Calculated properties

a TiTe2(0001) (P-3m1)/BeS(110) (F-43m) stack was studied in r²SCAN+rVV10, where its shortest interatomic distance across the interface equals 3.56 Å and its interfacial dipole equals 0.0615 eV.
Within r²SCAN+rVV10, the rubidium scandium neptunium sulfide Rb3ScNp2S6 (C2/m) is found to have a scandium site moment of 0.06 μB and a neptunium site moment of 3.62 μB.
the Pt-Ag-Cu compound PtAgCu (P3m1) was studied in r²SCAN+D3(BJ), where its basal-plane ρλ equals 7.723 10⁻¹⁶ Ω m² and its ρλ along the c-axis equals 13.37 10⁻¹⁶ Ω m².
Within r2SCAN, the Ca-Y-Rh-Pt compound CaYRhPt (P4mm) is found to have a principal component of the electric field gradient at the rhodium site of 1.02 ×10²¹ V/m² and an EFG asymmetry parameter η at the Rh site of 0.00.
Within r²SCAN+rVV10 and r²SCAN, SeS (C2) is found to have a Raman shift Δν̃ of the most intense peak of 207 cm⁻¹, an integrated intensity of the strongest Raman line as a percentage of the total of 57, a scattering efficiency of the strongest Raman-active phonon of 17000 ×10⁻⁹ per cm per sr, a differential Raman cross section per unit volume summed over all lines of 31000 ×10⁻⁹ per cm per sr and an average electronic dielectric constant of 6.38.
Within PBE+D3, Nb3Se5Cl7 (P2_1/m) is found to have a theoretical minimum vertical gap between the valence and conduction bands of 0.90 eV. In the lab, it shows a band gap of 1.49 eV (monoclinic, 300 K).
the iron tin silicide Fe3SnSi (P4/nmm) was studied in r2SCAN, where its formation enthalpy equals -0.10 eV atom⁻¹.
the potassium calcium bismuth oxide K3Ca2BiO6 (C2/m) was studied in r2SCAN, where its energy offset between the first and second valence bands equals 0.01 eV.
Within r2SCAN, the (100) surface of beta-brass (CuZn) (Pm-3m) (ending in half a plane of Zn over Cu) is found to have a perpendicular relaxation of the outermost zinc atoms away from the slab's central plane of -0.18 Å.
A Mg-on-Cu substitution (MgCu) in copper indium hafnium sulfide CuInHfS4 (Imma) was studied in r²SCAN with HSE06 band edges (remark: further charges may be stable), where its (1+/0) defect level above the top of the valence band equals 1.29 eV and its (1+/0) defect level below the bottom of the conduction band equals 0.01 eV.
Within Boltzmann equation in r²SCAN+rVV10, Sn2CuIrRhZr2Li (R3m) (temperature: 300) is found to have a BTE-calculated mean phonon thermal conductivity κph at 300 K using the r²SCAN functional of 1.27 W m⁻¹ K⁻¹, a κ_lat along the lowest-conductivity axis (T = 300 K, BTE, r²SCAN) of 1.23 W m⁻¹ K⁻¹, an anisotropy factor κ_lat(max)/κ_lat(min) at T = 300 K from the BTE with the r2SCAN meta-GGA of 1.05, a r2SCAN BTE mode-averaged phonon linewidth normalized by frequency at 300 K of 4.70 % and a relative coherence contribution to the lattice thermal conductivity at 300 K (BTE, r2SCAN) of 21.39 %.
Within r2SCAN, the thorium osmium arsenide ThOs4As12 (Im-3) is found to have an elastic stiffness constant C11 of 310 GPa, an elastic stiffness constant C12 of 67.9 GPa and an elastic stiffness constant C44 of 94.7 GPa.
Within r2SCAN, the (3 2 1) surface of calcium palladium titanium oxide CaPd3Ti4O12 (Im-3) is found to have a surface energy per unit area of 1.26 J m⁻².
Within BEEF-vdW, NiPS3 (C2/m) is found to have a spin moment of nickel of 1.23 μB. As measured, it has an ordered moment of 1.05 μB (monoclinic layered honeycomb, for Ni, quoted from earlier experiment).
Within r2SCAN, the La-Ru-Sn compound La3RuSn2 (Pnma) is found to have a volume of 30.2 Å^3/atom.
the yttrium nickel platinum oxide Y2NiPtO6 (P2_1/c) was studied in r²SCAN+U, where its B/G equals 2.64, its longitudinal speed of sound equals 6.11 km/s, its transverse elastic wave velocity vt equals 3.07 km/s, its Debye sound velocity vD equals 3.44 km/s, its Debye temperature θD equals 454 K and its lower limit of lattice thermal conductivity equals 1.3 W m⁻¹ K⁻¹.